Table 2. Ionization energy of some elements
Element	IE (kJ/mol)
Ga	579
Ge	762
As	944
Se	941
Br	1140
Kr	1351
Rb	403
Sr	549
Y	600
Zr	640